DFT results

compound; space group; case; experiment; method; remark; result
Ca8Ir2Pd; #8; -; -; r²SCAN; -; volume 29.1 Å³ per atom
BaCa2Ga2Al2; #166; -; -; r²SCAN; -; "quadrupole coupling size (Ca) 1.98 MHz; highest NQR line (Ca) 0.425 MHz; field gradient Vzz (Ga) 1.43 ×10²¹ V/m²; field gradient's asymmetry (Ga) 0.00; quadrupole coupling size (Ga) 5.89 MHz; highest NQR line (Ga) 2.95 MHz"
La3RuIn; P-1; -; -; r²SCAN; -; states at the Fermi level 0.78 per eV per atom
HfAsS; #71; -; -; r²SCAN; -; bulk modulus 113 GPa
NiPtAl4; #123; -; -; PBEsol+DMFT; -; "largest lasting moment of a d shell in the paramagnet 0.015 μB; largest instantaneous moment of a d shell 0.934 μB; mass enhancement of the quasiparticles 1.030"
Be3N2; Ia-3; electrons; -; r2SCAN + spin-orbit coupling; -; "Seebeck coefficient at 600 K (doping 1e+18 per cm³) -524 μV/K; Seebeck coefficient at 600 K (doping 1e+19 per cm³) -328 μV/K; Seebeck coefficient at 600 K (doping 1e+20 per cm³) -151 μV/K; Seebeck coefficient at 600 K (doping 1e+21 per cm³) -48 μV/K"
Ni6GaGe; #123; -; -; r²SCAN; -; "field gradient Vzz (Ga) -0.01 ×10²¹ V/m²; field gradient Vzz (Ge) -0.18 ×10²¹ V/m²; field gradient's asymmetry (Ge) 0.00; quadrupole coupling size (Ge) 0.837 MHz; highest NQR line (Ge) 0.139 MHz"
GeAsSe; #52; -; -; r2SCAN+rVV10; -; net moment 0.00 μB per atom
cubic double perovskite Sr2NiIrO6; -; -; -; r2SCAN+U; -; "electron density of states mass 4.9 m_e; effective density of conduction states at 300 K 2.8e+20 per cm³; distance to the next conduction band of its spin 0.00 eV; hole mass 2.0 m_e; hole density of states mass 3.7 m_e; effective density of valence states at 300 K 1.8e+20 per cm³"
Heusler Pd2MnGe; Fm-3m; (100) surface, ending in 2 Pd over MnGe and, on the other side, ending in MnGe over 2 Pd; -; r²SCAN; -; "mean surface energy 1.38 J/m²; mean tensile surface stress averaged over directions 2.1 N/m"
Co3NiAlSi3; #1; double counting: fixed, bands: r2scan, kelvin: 600; -; r2SCAN+DMFT at 600 K with a fixed double counting, paramagnetic; -; "paramagnet's gap by DMFT 0.0 eV; mass enhancement by DMFT 1.29; electronic heat capacity coefficient γ by DMFT, per formula unit 4.5 mJ/(mol K²); paramagnet's largest lasting local moment along one axis by DMFT 0.09 μB; largest instantaneous local moment along one axis by DMFT 1.29 μB"
CrPSeS3; #12; at 600 K; -; r2SCAN+rVV10; -; "lattice thermal conductivity (a) 6.3 W/(m K); lattice thermal conductivity (b) 4.5 W/(m K); lattice thermal conductivity (c) 0.81 W/(m K)"
Sr3Rh3P; C2/m; -; -; HSE; -; calculated band gap 0.00 eV
BaCo3O6; #12; -; -; r2SCAN+U; -; elastic constant (C46) 13.9 GPa
TiPtSSe3; #156; on the lattice of ZrPtSSe3; -; rVV10; -; lowest optical phonon at the zone centre (negative if imaginary) 22.53 cm⁻¹
In5Ga2AsSb6; #8; Sn incorporated on the Sb sublattice (site 4 of 6), 4.17% Sn; -; GGA-PBEsol; -; calculated gap between filled and empty levels 0.000 eV
Sc3Pd2Mg3Si; #189; -; -; HSE; -; calculated band gap 0.00 eV
orthorhombic SrBi2Ta2O9; #36; -; -; r²SCAN; without LO-TO splitting; top optical phonon 922 cm⁻¹
La2Ag2O2SeS; #99; -; -; r2SCAN + spin-orbit coupling; -; "undoped Seebeck coefficient (a, 900 K) -348 μV/K; undoped Seebeck coefficient (c, 900 K) -700 μV/K"
InV2O5; Cmcm; -; -; r2SCAN+U; -; states at the Fermi level 0.20 per eV per atom
Gd3O3N; #160; -; -; r²SCAN; -; "largest atomic moment 6.89 μB; magnetisation 0.00 T; lead of parallel spins over the best other order -5 meV per magnetic atom"
Ca3Sn; #194; -; -; r²SCAN; -; volume 31.2 Å³ per atom
LiSc5S8; #216; -; -; r²SCAN; -; calculated least direct gap 2.09 eV
ZrRu2N; P4/nmm; -; -; PET-OMat-S (machine-learned potential); -; volume 13.4 Å³ per atom
NbNi4P16; #15; (110) surface plane, NiP2-terminated, with 2 P beneath; -; r²SCAN; -; tensile surface stress averaged over directions 1.0 N/m
MoAgAsS; #160; -; -; r2SCANh; -; calculated band gap 0.99 eV
La3Ag3Al; #12; -; -; r²SCAN; -; volume 27.1 Å³ per atom
γ-GaSe; R3m; -; GaSe (P63/mmc): volume 24.13 Å³/atom (diffraction); MACE-MPA-0+D3(BJ) (machine-learned potential); -; volume 24.6 Å³ per atom
amorphous Zr77Y23 oxide; -; -; -; r2SCAN+rVV10; a learned potential made the glass; "Cahill-Pohl minimum thermal conductivity at 300 K 1.0 W/(m K); Cahill-Pohl minimum thermal conductivity at high temperature 1.2 W/(m K); longitudinal speed of sound 5.84 km/s; transverse speed of sound 3.04 km/s"
Ho2Zn(SO4)2(TeO3)2; #2; -; -; r²SCAN; -; "electron Frohlich coupling 5.48; electron polaron binding 325 meV; hole Frohlich coupling 7.82; mean longitudinal polar phonon 55 meV"
ordered Cs0.5Rb0.5AuO; #38; -; -; r2SCAN+rVV10; -; energy of formation -0.87 eV per atom
CdI2-type NiO2; -; -; -; r2SCAN+U+rVV10; -; "field gradient Vzz (Ni) -2.05 ×10²¹ V/m²; field gradient's asymmetry (Ni) 0.00; quadrupole coupling size (Ni) 8.03 MHz; highest NQR line (Ni) 4.01 MHz; field gradient Vzz (O) -4.03 ×10²¹ V/m²; field gradient's asymmetry (O) 0.00"